Simulation summary

r2SCAN+rVV10 run on K2NaGaAs2 (space group Ibam) finished: volume = 27 Å³/atom; vs experiment: volume = 27.31 Å³/atom (diffraction)
r²SCAN run on Ca3GeO4Cl2 (space group Pnma) finished: volume = 17 Å³/atom; vs experiment: volume = 17.28 Å³/atom (295 K, diffraction)
rigid-ion Morse (force field) run on cubic perovskite CaZrO3 finished: volume = 14 Å³/atom; vs experiment: volume = 12.99 Å³/atom (diffraction)
HSE06 run on In3Al2PSb4 (space group C2), (001) in-plane biaxial strain of -3% finished: volume = 29 Å³/atom